Measured properties

Task: give the experimental result for TlSe (tetragonal, I4/mcm, Z = 8).
Answer: cell volume V 452 Å³

Q: What cell volume V has been measured for NaCl (fcc, Fm-3m, 8 atoms per cell)?
A: 178.3 Å³.

Q: What cell volume V has been measured for MnH5C3N2Cl3 (C2/c, Z = 8, 100 K, diffraction)?
A: 1503 Å³.

Task: give the experimental result for LiCoO2 (HT, alpha-NaFeO2 type, R-3m, hexagonal axes, Z = 3).
Answer: cell volume V 96.63 Å³